{"compound": "Ni5O22P6", "space_group": "#14", "method": "r²SCAN+U", "volume per atom [Å³/atom]": 12.3}
{"compound": "HfMo2O8", "space_group": "#164", "method": "r²SCAN+rVV10", "ΔHf [eV atom⁻¹]": -2.55}
{"compound": "ordered YSe0.75S0.25", "space_group": "#139", "method": "DFT-r2SCAN", "ρ [g/cm^3]": 5.58, "energy above the lowest-energy combination of other phases [meV/atom]": 22, "cohesive energy [eV atom⁻¹]": 5.44, "DOS at EF [per eV per atom]": 0.45}
{"compound": "AgAlSe4Sn", "space_group": "#82", "system": "n-type conduction", "method": "HSE06 with spin–orbit coupling", "maximum S²σ/τ at 300 K [×10¹⁰ W/(m K² s)]": 4.9, "maximum S²σ/τ at 600 K [×10¹⁰ W/(m K² s)]": 14, "maximum S²σ/τ at 900 K [×10¹⁰ W/(m K² s)]": 20}
{"compound": "AuCu5Pt2", "space_group": "#139", "method": "DFT-r2SCAN", "ΔHf [eV atom⁻¹]": -0.12}
{"compound": "ordered V3Sn0.5Si0.5", "space_group": "#200", "method": "DFT-r2SCAN", "elastic modulus c11 [GPa]": 313, "elastic modulus c12 [GPa]": 123, "elastic modulus c44 [GPa]": 59.8}
{"compound": "low quartz (O2Si)", "system": "S_O-Li_i pair", "method": "DFT-HSE06", "remark": "S_O–Li_i(+1) is lower with its parts further apart; shallow levels aren't counted", "most positive stable net charge [e]": 1}
{"compound": "InO(OH)", "space_group": "Pmn21", "method": "DFT-HSE06", "calculated band gap Eg [eV]": 3.53, "experiment": "optical gap = 3.7 eV (at an unstated temperature, by diffuse reflectance, on a powder)"}